NiAs-type CoSb: calculated and measured properties

Lattice constant c: measured: 5.172 Å (diffraction); 5.18 Å (B8_1); 5.19 Å (NiAs type) | calculated: r²SCAN 5.156 Å; GGA-PBEsol 5.123 Å
Density: measured: 8.72 g/cm³ (hexagonal); 8.8 g/cm³ | calculated: r²SCAN 8.97 g/cm³; GGA-PBEsol 9.25 g/cm³; GGA-PBE 8.86 g/cm³; r2SCAN+rVV10 9.09 g/cm³
Heat capacity at 300 K: measured: 51.2 J/(mol K) (heat capacity, 290 to 373 K, mean over 17-100 C) | calculated: GGA-PBEsol 48.72 J/(K mol CoSb); PET-OMAD-S (machine-learned potential) 47.64 J/(K mol CoSb)